Computed values

Compound & Symmetry & Case & Method & Remark & Result & measured \\
\hline
LuN (100) (Fm-3m) on top of Ga3PO7 (11-20) (R3m) & - & - & r2SCAN+rVV10 & - & smallest cross-interface atomic separation 1.87 Å & - \\
La2O3 & No. 132 & spin polarization neglected & r2SCAN meta-GGA & - & E_form -3.50 eV atom⁻¹ & La2O3 (A-type, P-3m1): formation enthalpy -1793.7 kJ/mol, or -3.7181 eV/atom (298 K) \\
Hf2Ni9Ge & No. 123 & - & r2SCAN meta-GGA & - & PDOS(E_F) of hafnium 5d orbitals per eV per atom of Hf 0.070; PDOS(E_F) of nickel 3d orbitals per eV per atom of Ni 0.12; PDOS(E_F) of germanium 4s orbitals per eV per atom of Ge 0.009; PDOS(E_F) of germanium 4p orbitals per eV per atom of Ge 0.25 & - \\
Sr2CaNbO6 & P21/c & - & HSE06 hybrid DFT & - & largest magnitude of the magnetisation integrated over one O-centred atomic sphere 0.26 μ_B & - \\
Zn2TiO4 & No. 227 & - & r2SCAN meta-GGA & - & rigidity modulus 63.9 GPa; Young's modulus E 172 GPa; negative ratio of transverse to axial strain 0.35; ρ 5.37 g/cm³; hydrostatic bulk modulus 185 GPa; elastic anisotropy index Aᵁ 0.43 & density 5.12 g/cm³ (spinel); Zn2TiO4 (alloy, Fd-3m): bulk modulus 162 GPa (synchrotron XRD in a diamond-anvil cell) \\
BiPdSnO6 & No. 163 & - & r2SCAN meta-GGA & - & ε_2 at 0.5 eV excluding the intraband (Drude) term 0.72; ε_2 at 0.75 eV excluding the intraband (Drude) term 1.6; ε_2 at 1 eV excluding the intraband (Drude) term 6.4; ε_2 at 1.25 eV excluding the intraband (Drude) term 4.1; ε_2 at 1.5 eV excluding the intraband (Drude) term 3.5; ε_2 at 2 eV excluding the intraband (Drude) term 4.7 & - \\
TiW7 & No. 123 & - & anisotropic Eliashberg theory in r2SCAN & - & anisotropic Eliashberg T_c (r2SCAN) 0.0 K & - \\
BaCuSi2 & No. 166 & - & SCAN & doubtful & Fermi velocity averaged over the Fermi surface 6.380 10⁵ m/s & - \\
CsTbHgSe3 & No. 63 & - & r2SCAN+rVV10 & - & ρ 6.53 g/cm³; decomposition energy ΔE_d (compound minus competing phases) -15 meV atom⁻¹ & - \\
chalcopyrite ZnSiSb2 & - & - & r2SCAN+rVV10 and r2SCAN & - & phonon frequency ω of the mode with the highest Raman intensity 90 cm^-1; area % of the strongest Raman peak 26; absolute Raman scattering efficiency of the strongest line 6800 ×10⁻⁹ per cm per sr; spectrally integrated Raman efficiency (all bands) 26000 ×10⁻⁹ per cm per sr; average electronic dielectric constant 14.19 & - \\
WMnRuGa & No. 216 & - & r2SCAN meta-GGA & - & ε_2 at 0.5 eV excluding the intraband (Drude) term 0.25; ε_2 at 0.75 eV excluding the intraband (Drude) term 0.53; ε_2 at 1 eV excluding the intraband (Drude) term 3.7; ε_2 at 1.25 eV excluding the intraband (Drude) term 11; ε_2 at 1.5 eV excluding the intraband (Drude) term 22; ε_2 at 2 eV excluding the intraband (Drude) term 36 & - \\
Sm2ThS5 & No. 62 & calculated at 300 K & r2SCAN meta-GGA & - & phonon thermal conductivity (κ_ph) 1.9 W/(m·K); isotopically pure lattice thermal conductivity 2.0 W/(m·K); κ_L at 100 nm grain size 1.4 W/(m·K); thermal diffusivity α (lattice only) 1.2 mm²/s; volumetric heat capacity at constant volume 1.67 MJ/(m³ K); heat-capacity-weighted anharmonic linewidth-to-frequency ratio in percent 2.8 & - \\
BaPdZn2 & R3m & - & r2SCAN meta-GGA & - & theoretical energy gap 0.00 eV & - \\
ordered LiGaTe1.5Se0.5 & No. 5 & - & r2SCAN+rVV10 & - & electron effective mass 0.56 m_0 & - \\
Pd(SO4)2 (1 0 0) surface & No. 12 & top layer O, then S, O and 2 O, from the bulk band edges & r2SCAN+rVV10 & - & surface electron affinity χ 7.69 eV & - \\
BaSr4U3O14 & No. 64 & - & r2SCAN meta-GGA & has imaginary modes & largest imaginary phonon frequency -45 cm^-1; high-frequency edge of the phonon DOS 766 cm^-1 & - \\
Ca3(SeO4)(TeO3)2 & No. 4 & - & r2SCAN meta-GGA & - & rigidity modulus 18.4 GPa; Young's modulus E 48.7 GPa; negative ratio of transverse to axial strain 0.33; ρ 4.08 g/cm³; hydrostatic bulk modulus 42.6 GPa; elastic anisotropy index Aᵁ 4.0 & - \\
ordered RbI0.2Br0.8 & No. 71 & - & r2SCAN+rVV10 & - & electric field gradient V_zz at I 2.68 ×10²¹ V/m²; EFG asymmetry (I) 0.44; modulus of the iodine nuclear quadrupole coupling e²Qq/h 44.6 MHz; highest ν_NQR(I) 12.9 MHz & - \\
La2Co3PtAs4 & No. 115 & - & r2SCAN meta-GGA & - & logarithmic derivative of the magnetic moment with respect to volume 1.11; hydrostatic bulk modulus 127 GPa & - \\
Sr2TiSnO6 & No. 225 & - & AM05 & - & bulk modulus K 167 GPa & - \\
Mn2Sn & No. 189 & - & DFT (PBEsol) & - & atomic volume 15.8 Å³/atom & Mn2Sn (P63/mmc): volume 15.23 Å³/atom (diffraction) \\
AlSe & No. 194 & - & r2SCAN+rVV10 & - & electron effective mass 0.49 m_0 & - \\
ZnGeAs2 (110) (I-42d) on top of GaAs (110) (F-43m) & - & - & r2SCAN+rVV10 & - & interfacial separation energy per unit area 1.67 J/m2; min. cross-interface atomic distance 2.42 Å; interfacial dipole step Δ_dip 0.08 eV & - \\
ordered W0.75Mo0.25SeS & No. 187 & - & r2SCAN+SOC & The undoped crystal's own electrons and holes change the coefficient by 10 μV/K or more up to 10¹⁹ per cm³ at 900 K, and the second set's often at heavier doping and lower temperature too. Those values hang on the gap, and on giving electrons and holes the same relaxation time. r2SCAN usually makes a gap too narrow. HSE06 gives these bands a gap of 0.95 eV & thermopower of the undoped material at 600 K assuming DOS-proportional scattering 51 μV/K & - \\